Computed values

| compound | space group | case | method | remark | result | measured |
|---|---|---|---|---|---|---|
| C12H18Cl2N2O2 | P-1 | - | r2SCAN+rVV10 shifted to the HSE06 gap | - | optical absorption edge at 1 μm⁻¹ (direct transitions only) 4.12 eV; theoretical absorption onset energy minus bandgap 0.14 eV; absorption coefficient at 589 nm from direct transitions 0.00 per μm; limiting efficiency of a 0.5-micrometre-thick solar cell based on the direct absorption spectrum 0.0 % | - |
| Cu2CdGeTe3Se | Cm | nickel on the copper site (Ni_Cu) | r2SCAN+rVV10, against HSE06's band edges | - | distance of the deepest charge transition level from the closer band edge 0.26 eV; donor transition level below the conduction band minimum 0.38 eV; classical carrier capture barrier ΔE_b 0.30 eV; acceptor PL peak energy 0.31 eV | - |
| Cu3(PO4)2 | R3 | - | r2SCAN | - | hole effective mass m_h* in the (001) plane 3.4 mₑ; hole effective mass along c 4.4 mₑ | - |
| ZrTiPd2Sn2 | Pm | - | r2SCAN | - | ratio of bulk modulus to shear modulus 2.29; longitudinal sound velocity 5.08 km/s; shear sound velocity 2.67 km/s; average sound velocity 2.98 km/s; T_Debye 324 K; κ_L,min 0.77 W/(m K) | - |
| Gd2Zr2O7 | C2/m | - | r2SCAN and HSE06 | - | low-frequency dielectric constant 10.8 | Gd2Zr2O7 (pyrochlore, Fd-3m): static permittivity 33 |
| AgMg2GaTe4 | I-42m | (110) surface, ending in Te over 2 Mg and, on the other side, ending in AgGaTe2 over Te | r2SCAN+rVV10 | - | surface energy averaged over both terminations 0.43 J/m2; tensile surface stress averaged over both faces and all in-plane directions 0.4 N/m | - |
| Fe3O4 | Cmcm | - | r2SCAN+U | - | ratio of bulk modulus to shear modulus 2.47; longitudinal sound velocity 7.38 km/s; shear sound velocity 3.79 km/s; average sound velocity 4.24 km/s; T_Debye 589 K; κ_L,min 1.8 W/(m K) | Fe3O4 (Fd-3m): longitudinal speed of sound 7.371 km/s (295 K, Voigt-Reuss-Hill average of measured elastic constants), Debye temperature 334 K (300 to 800 K, effective value for Fe on tetrahedral A site only, from recoil-free fraction, Mössbauer line areas); Fe3O4 (magnetite, inverse spinel, Fd-3m): transverse speed of sound 3407 m/s (single crystal, isotropic aggregate average from single-crystal constants, GHz ultrasonic interferometry) |
| CuAlTeSe | Cc | vacancy on the selenium sublattice (V_Se) | r2SCAN with HSE06 band edges | - | emission FWHM at room temperature for hole capture in charge state -1 0.22 eV | - |
| LiYSiO4 | P21/c | - | HSE06 | - | electronic dielectric constant 2.90; refractive index 1.70; linear birefringence 0.056; reflectivity below the band gap 0.068; electronic polarisability 7.67 Å³ per formula unit | - |
| GaIrSe3 | Pnma | - | r2SCAN | - | hole effective mass along c 0.67 mₑ; m*_h,a 1.2 mₑ; m*_h,b 1.7 mₑ | - |
| rhombohedral KTbS2(10-14)/cubic NaBr(100) stack | - | - | r2SCAN+rVV10 with HSE06 band edges | 4f levels left out | E_v(KTbS2) - E_v(NaBr) 1.53 eV; E_c(KTbS2) - E_c(NaBr) -0.67 eV | - |
| Sc2Zn7 | Cmcm | - | r2SCAN | - | CIE 1976 lightness 83; redness (a*) -1; CIELAB b* (+ yellow, − blue) 1; C*_ab 2 | - |
| LiMn4Ir2Pt4Cu | P4/mmm | - | r2SCAN | - | total magnetic moment per atom 0.00 μB/atom | - |
| Cmcm HfTe5(010) on Fm-3m PoO2(111) | - | - | r2SCAN+rVV10 | this method failed a lab check: work of separation | ideal work of separation 0.337 J/m2 | - |
| α-NaVO3 | C2/c | - | optB86b-vdW | - | enthalpy of formation -2.44 eV atom⁻¹ | formation enthalpy -1191.6 kJ/mol (monoclinic, 298 K) |
| K2HOCl | P21/m | - | PBEsol+D3 | doubtful | orientationally averaged effective hole mass (harmonic average) 2.815 mₑ | - |
| Na2ScTiS4 | P2/m | - | r2SCAN | - | electron effective mass at 19° from the a axis 0.69 mₑ; effective mass of electrons at an angle of 19° to the normal of the ab plane 1.4 mₑ; effective electron mass in the b direction 1.9 mₑ | - |
| Y2NiFeO6 | P21/c | - | r2SCAN+U | - | elastic constant C11 283 GPa; elastic constant C12 140 GPa; elastic constant C13 128 GPa; elastic constant C22 258 GPa; elastic constant C23 149 GPa; elastic constant C33 282 GPa | - |
| NaBS2 | R-3c | vacancy on the sulfur sublattice (V_S), site 18e at 0.24 0 0.25 | r2SCAN with HSE06 band edges | further charges may be stable | no. of unpaired electrons for defect charge +2 0.00; no. of unpaired electrons for defect charge +1 1; no. of unpaired electrons for defect charge 0 0.00; no. of unpaired electrons for defect charge -1 1 | - |
| hexagonal Ta2AlC(0001)/tetragonal Tb2O2Te(102) | - | - | r2SCAN+rVV10 with HSE06 band edges | this method failed a lab check: a barrier's change between two metals on one substrate; 4f levels left out | n-type SBH 0.502 eV; p-type SBH 1.26 eV | - |
| SrMgZn2 | Amm2 | - | HSEsol | - | electronic density of states near the Fermi level (within about 0.2 eV) 0.419 states/eV per atom; average Fermi velocity 6.912 10⁵ m/s | - |
| Li6Ho(BO3)3 | P21/c | Si on B's site, site 4e at 0.06 0.62 0.69, in the growth that favours it most | r2SCAN with HSE06 band edges | - | formation energy in the +1 charge state with the Fermi level at the valence band maximum -2.29 eV; formation energy in the 0 charge state with the Fermi level at the valence band maximum 2.36 eV; formation energy in the -1 charge state with the Fermi level at the valence band maximum 6.75 eV | - |
| GaAlO3 | Pna21 | - | r2SCAN | without LO-TO splitting | highest-frequency Γ mode without LO–TO splitting 858 cm⁻¹ | - |
| Sc2In2P3F3 | C2 | -1.5% uniaxial strain along [010] | HSE06 | - | maximum first-shell bond length around phosphorus 2.694 angstrom; mean lateral strain ε_lat 0.663 % | - |